First-principles data

Crystal	Space group	System	Theory	Remark	Result	experiment
Pnma Co2Si(100) on C2/c SrSiO3(11-1)	-	-	r2SCAN+rVV10 with HSE06 band edges	this method failed a lab check: a barrier's change between two metals on one substrate	n-type Schottky barrier height 2.11 eV; p-type Schottky barrier height 4.34 eV	-
tetragonal Mg2TaRh5B2	P4/mbm	-	DFT-r2SCAN	-	abs(C_Q) for Ta 952 MHz; highest pure quadrupole resonance frequency of tantalum 204 MHz; V_zz(B) -0.21 ×10²¹ V/m²; EFG asymmetry parameter η at the B site 0.22; abs(C_Q) for B 0.202 MHz; highest pure quadrupole resonance frequency of boron 0.102 MHz	-
InAlVCl6	P-31c	-	r2SCAN+U+rVV10	-	distance to the convex hull 52 meV/atom; crystal density 2.85 g/cm^3	-
rhombohedral Fe3C	R-3c	spins parallel	OFR2	-	cell volume per atom 9.9 A^3/atom	Fe3C (Pnma): volume 9.67 Å³/atom (100 K, diffraction)
tetragonal Sr2IrO4(001) surface	I4/mmm	O termination above Sr	DFT-r2SCAN	-	outward relaxation of surface O atoms relative to the slab center 0.00 Å	-
hexagonal Ba3SrGa3	P63/mmc	-	DFT-r2SCAN	-	V_zz(Sr) 2.71 ×10²¹ V/m²; EFG asymmetry parameter η at the Sr site 0.00; abs(C_Q) for Sr 20.0 MHz; highest pure quadrupole resonance frequency of strontium 3.34 MHz	-
Ba2SnO2Se2	I4/mmm	-	DFT-r2SCAN	-	in-plane (ab) electron effective mass 0.36 m₀; c-axis electron effective mass 0.12 m₀	-
m-ZrO2	-	defect pair of a C substitutional on O and a C substitutional on O (C_O–C_O)	PBE0	C_O–C_O(+6) may not be converged; a level of C_O–C_O may be missing	complex binding energy (energy released on pairing) for C_O⁺³ + C_O⁺³ ⇌ (C_O-C_O)⁺⁶ 2.21 eV	-
zinc-blende AlAs	F-43m	Be on Al's site next to Si on Al's site	DFT-r2SCAN	-	minimum energy found with respect to the nearest pair for charge 0 and defect–defect distance 5.68 Å 0.09 eV	-
hexagonal Y3InN2	P63/mmc	neutral Y self-interstitial (Y_i), 36-atom cell	DFT-HSE06	-	mean density of states in a window of roughly ±0.4 eV centred on E_F 0.235 states/eV per atom	-
cubic SrPbF6	Fm-3m	-	SevenNet-0 (machine-learned potential)	-	bulk modulus K 36 GPa	-
rhombohedral Au2In2BiSb	R3m	-	SevenNet-l3i5 (machine-learned potential)	-	lowest optical phonon frequency at Γ (imaginary shown as negative) 22.30 cm-1	-
Al4CO4	Cmc21	-	DFT-r2SCAN	-	Fröhlich effective mass for holes 8.6 m₀; electron Fröhlich mass 0.40 m₀	-
hexagonal YIr6Ge4	P-6m2	-	DFT-r2SCAN	-	shear modulus of elasticity 93.6 GPa; Young's modulus 248 GPa; Poisson ratio 0.32; crystal density 14.8 g/cm^3; incompressibility K 234 GPa; universal anisotropy index A^U 0.00	-
tetragonal Cd3BeS4	I-42m	-	Boltzmann equation in r2SCAN	-	r2SCAN BTE coherent share of κ_lat at 300 K 1.41 %; lattice thermal conductivity anisotropy ratio κ_max/κ_min at 300 K (BTE, r2SCAN) 1.14; κ_lat along the lowest-conductivity axis (T = 300 K, BTE, r²SCAN) 5.89 W/m-K; mean relative phonon linewidth at 300 K (BTE, r2SCAN) 1.29 %; average lattice thermal conductivity at 300 K (r2SCAN) 6.44 W/m-K	-
orthorhombic Ag2BiGeS4	Pmn21	-	r2SCAN+rVV10	-	ħω_p 2.31 eV; r.m.s. Fermi speed 5.36 ×10⁵ m/s; electrical resistivity times electron MFP 52.0 ×10⁻¹⁶ Ω m²; smallest principal plasma frequency 0.33 eV; plasma frequency along the direction where it is highest 3.80 eV; figure of merit ρλ along the optimal transport axis 19.5 ×10⁻¹⁶ Ω m²	-